DFT results

At the r2SCAN level, Pd6Pt5Sn (space group Cmmm) shows a formation energy of -0.18 eV per atom.
According to HSE06, V4AuAlGe2 (space group #187) has a formation energy of 0.00 eV per atom.
At the LDA level, Zn2PbSeS3 (space group #8) shows a formation energy of -0.49 eV per atom.
In the lab, YIr2 (Fd-3m) shows a formation enthalpy of -178.2 kJ/mol (powder, direct synthesis calorimetry at 1473 K). According to r2SCAN, C15 YIr2 (space group Fd-3m) has a formation energy of -0.88 eV per atom.
At the SCAN+rVV10 level, ordered InP0.5Sb0.5 (space group #8) shows a formation energy of -0.20 eV per atom.
According to r2SCAN, CaIr3B2 (space group #191) has a formation energy of -0.65 eV per atom.
According to RPA@r²SCAN, WMoSi2C4 (space group #156) has a formation energy of 0.20 eV per atom.
According to r2SCAN, TlCdF3 (space group Pm-3m) has a formation energy of -2.25 eV per atom.
At the r2SCAN level, WNi5Ir6 (space group #71) shows a formation energy of -0.05 eV per atom.
According to r²SCAN+rVV10, Na4Ra3P4 (space group #71) has a formation energy of -0.83 eV per atom.
According to r2SCAN, RaCmF5 (space group C2/c) has a formation energy of -4.20 eV per atom.
At the r²SCAN+rVV10 level, a random alloy of Bi1.267Ga0.733Te3 (space group R-3m) (remark: The cell didn't keep the structure that is given, since its atoms moved up to 1.1 Å from their sites, so its values are those of a distorted form) shows a formation energy of -0.25 eV per atom.
According to r2SCAN, Y2IrPd3Ge4 (space group #99) has a formation energy of -0.81 eV per atom.
According to r2SCAN, CaFe2Ga2C (space group #123) has a formation energy of -0.14 eV per atom.
At the r2SCAN level, SrCa2Pd6PtB2 (space group #166) shows a formation energy of -0.66 eV per atom.
At the TM level, In2Ga3P2Sb3 (space group #160) (remark: doubtful: it includes the strain energy of another functional's geometry) shows a formation energy of -0.07 eV per atom.
According to r2SCAN, W2Mo2GeSi7 (space group #99) has a formation energy of -0.33 eV per atom.
According to rVV10, Hf4Au2AlIn (space group P4/mmm) (1 + 1 superlattice) (remark: doubtful: it includes the strain energy of another functional's geometry) has a formation energy of -0.31 eV per atom.
At the r2SCAN level, Ca3Ga2Ge3O12 (space group Ia-3d) shows a formation energy of -2.47 eV per atom.
According to PBEsol, ordered Cd0.375Zn0.625O (space group #156) has a formation energy of -1.26 eV per atom.
According to r2SCAN, LiRhGa2 (space group Fm-3m) has a formation energy of -0.58 eV per atom.
At the MACE-MPA-0 (machine-learned potential) level, Pb3TaHf2O9 (space group #164) shows a formation energy of -2.57 eV per atom.
At the r2SCAN level, BaPt3Ga2 (space group #191) shows a formation energy of -0.90 eV per atom.
At the r2SCAN level, TiNbAlC (space group #164) shows a formation energy of -0.70 eV per atom.
At the SCAN level, GaMo4S8 (space group F-43m) shows a formation energy of -0.90 eV per atom.
At the PET-MAD-S 1.6 (machine-learned potential) level, Sc3In4Si2 (space group #189) shows a formation energy of -0.32 eV per atom.
According to r2SCAN, CsKInBi (space group R3m) has a formation energy of -0.31 eV per atom.
At the r2SCAN level, K8Al2O7 (space group #205) shows a formation energy of -1.95 eV per atom.
According to r2SCAN, Mg3SeS2 (space group #9) has a formation energy of -1.58 eV per atom.
At the r2SCAN level, Eu2Si5N8 (space group #31) shows a formation energy of -1.38 eV per atom.
At the r²SCAN+U level, La3Ti2O7 (space group #69) shows a formation energy of -3.43 eV per atom.
According to r2SCAN, Cm2RuH6 (space group #225) has a formation energy of -0.51 eV per atom.